GGA-PBEsol gives V4ZrHf3Ge4 [I4mm] a compression modulus of 167 GPa.

r²SCAN predicts that GdHO (gadolinium hydride oxide) [F-43m] has a CBM effective mass of 1.50 mₑ.

G0W0 from r2SCAN, before the exciton predicts that C6N4Se2Cl2 [P4_2/m] has a calculated E_g (G0W0, no excitonic correction) of 1.91 eV.

r2SCAN+U predicts that Sr3Cu3P4O16 [C2/c] has a magnetization M of 0.00 μ_B/atom.

r2SCAN+rVV10 predicts that GaTlCr4 [P4/nmm] (remark: doubtful) has a spin polarization near the Fermi level of -1.59 % and a largest atomic spin magnetic moment of 3.237 Bohr magnetons.

r2SCAN+rVV10 gives Cs2PIBr6 [Fm-3m] an average volume per atom of 36.0 Å3/atom.

r²SCAN gives NiAgSbS3 [P2_12_12_1] an electric field gradient (EFG) V_zz at silver nuclei of 5.15 ×10²¹ V/m², a η_Q(Ag) of 0.46, an electric field gradient (EFG) V_zz at nickel nuclei of -11.6 ×10²¹ V/m², a η_Q(Ni) of 0.31, a magnitude of the Ni quadrupole coupling constant of 45.3 MHz and a highest pure quadrupole resonance frequency of nickel of 23.0 MHz.

r²SCAN gives Ga4ZnP4S [R3m] a lowest zone-center optical phonon frequency (negative if imaginary) of 57.55 cm⁻¹, an average high-frequency dielectric constant of 8.531 and a directionally averaged long-wavelength refractive index of 2.921.

r2SCAN+rVV10 predicts that Ba2Ag3SnSb4 [P-4m2] has an imaginary part of the dielectric constant due to interband transitions at 0.5 eV of 13, an imaginary part of the dielectric constant due to interband transitions at 0.75 eV of 8.1, an imaginary part of the dielectric constant due to interband transitions at 1 eV of 12, an imaginary part of the dielectric constant due to interband transitions at 1.25 eV of 10, an imaginary part of the dielectric constant due to interband transitions at 1.5 eV of 11 and an imaginary part of the dielectric constant due to interband transitions at 2 eV of 16.

r2SCAN+SOC gives electrons in TlNdS2 [R-3m] a thermoelectric power at 600 K and a carrier density of 1e+18 cm⁻³ of -723 μV/K, a thermoelectric power at 600 K and a carrier density of 1e+19 cm⁻³ of -525 μV/K, a thermoelectric power at 600 K and a carrier density of 1e+20 cm⁻³ of -328 μV/K and a thermoelectric power at 600 K and a carrier density of 1e+21 cm⁻³ of -139 μV/K.

r2SCAN+SOC predicts that SrZrO3 [P4/mbm] has a magnitude of the valence-band spin splitting of 0.00 meV, a spin-splitting parameter α of the valence band of 0.00 eV Å, a spin splitting Δ_CB of 0.00 meV and a CB spin-splitting coefficient α of 0.00 eV Å.

r2SCAN with HSE06 band edges predicts that crystalline PdV deposited on a-Al2O3, with 4.5 interfacial O atoms per nm² (remark: a learned potential made the glass; doubtful) has a p-type Schottky barrier height of 3.454 eV.

HSE06+SOC predicts that p-type conduction in rutile platinic oxide has a thermoelectric power at 900 K and a carrier density of 1e+18 cm⁻³ of 6 μV/K, a thermoelectric power at 900 K and a carrier density of 1e+19 cm⁻³ of 479 μV/K, a thermoelectric power at 900 K and a carrier density of 1e+20 cm⁻³ of 314 μV/K and a thermoelectric power at 900 K and a carrier density of 1e+21 cm⁻³ of 170 μV/K.

r²SCAN predicts that Cu4YGe2 [Cmmm] has an elastic constant C44 of 68.7 GPa, an elastic constant C55 of 40.0 GPa and an elastic constant C66 of 68.5 GPa.

r²SCAN gives Dy2Fe15Co2C [C2/m] (remark: 4f moments left out) a magnetization M of 2.08 μ_B/atom.

r2SCAN+rVV10 gives CuP4Se4I [Cmce] a theoretical density of 3.84 g/cm3, a ΔE vs. competing phases of -35 meV/atom and a cohesive energy of the solid of 3.22 eV/atom.

r²SCAN gives Zr2LiN3 [Immm] a magnitude of the Zr quadrupole coupling constant of 6.82 MHz and a highest pure quadrupole resonance frequency of zirconium of 1.96 MHz.

Experimentally, NiScSb (F-43m) has a band gap of 0.38 eV (Arrhenius fit of resistivity). HSE gives NiScSb [P6_3/mmc] a calculated energy band gap of 0.00 eV.

HSE gives Be replacing B in Ba2BO3Br [P-3m1] (remark: further charges may be stable) an ε(+/0) − E_v of 0.49 eV, a donor ionization energy (+/0) of 4.40 eV, an acceptor ionization energy (0/−) of 0.95 eV and an E_c − ε(0/−) of 3.94 eV.

r²SCAN gives ZrGe2N4 [P-3m1] a magnetization M of 0.00 μ_B/atom.

r2SCANh predicts that NiCr2O4 (nickel(II) chromite) [Fd-3m] has an isotropic modulus of rigidity of 66.5 GPa, an isotropic Young's modulus of 179 GPa and a Poisson's ratio (polycrystalline average) of 0.348.

PET-OMat-S (machine-learned potential) gives InZnBa [C2/m] (remark: doubtful: it relaxed to a cell whose proportions differ from the given one's by over 8%) an E_form of -0.34 eV/atom.

r²SCAN gives As in place of Si at the interface of TiSi(010) on Si(110) (0.8×10¹⁴ per cm²) (remark: an idealized interface; this method failed its lab check) a change in n-type Schottky barrier height (doped − undoped) of 0.03 eV.

r2SCAN+rVV10 predicts that Hg2PbRb2Te4 [C2/m] has an E_form of -0.66 eV/atom.

HSE gives interstitial H in K5AuP2 [P63/mmc] an ε(+/−) − E_v of 0.74 eV and an E_c − ε(+/−) of 0.49 eV.

Measurements on CaTa2O6 (Pnma) find a volume of 12.41 Å³/atom (diffraction). PBEsol+U gives CaTa2O6 [C2/m] an average volume per atom of 13.7 Å3/atom.

r2SCAN+U+rVV10 predicts that Na2Ni(C5O5)2·6H2O [P-1] has an E_hull of 163 meV/atom and a theoretical density of 2.03 g/cm3.

r²SCAN predicts that the neutral Hf vacancy in HfLaNO2 [I2_12_12_1] (calculated in a cell of 30 atoms) (remark: doubtful) has a M_tot per cell of 4 Bohr magnetons and a largest atomic spin magnetic moment of 1.010 Bohr magnetons.

r2SCAN+SOC predicts that TiFeRhAl [F-43m] (remark: The undoped crystal's own electrons and holes change the coefficient by 10 μV/K or more up to 10¹⁹ per cm³ at 600 K and up to 10²⁰ at 900 K, and the second set's often at heavier doping and lower temperature too. Those values hang on the gap, and on giving electrons and holes the same relaxation time. HSE06 gives these bands a gap of 1.28 eV) has a S_undoped(300 K) with DOS scattering of 585 μV/K, a S_undoped(600 K) with DOS scattering of 309 μV/K and a S_undoped(900 K) with DOS scattering of 216 μV/K.

G0W0+BSE predicts that SnLi8SiO8 [Amm2] has a ground-state direct-exciton binding energy of 1.404 eV, an E_opt (first bright exciton) of 5.588 eV and a n(589 nm) with excitonic effects of 1.671.

r2SCAN+rVV10 gives AgSc5Se8 [F-43m] (at 600 K) a median mean free path of heat-carrying phonons of 23 nm, a median group velocity of heat-carrying phonons of 1.9 km/s and a median phonon scattering time for heat-carrying modes of 9.5 ps.

r2SCAN+U gives the (0 0 1) facet of WTiO4 [P2/m] (O termination above Ti, O, O, Ti, O, O and W, from the bulk band edges) a CBM depth below vacuum of 5.24 eV.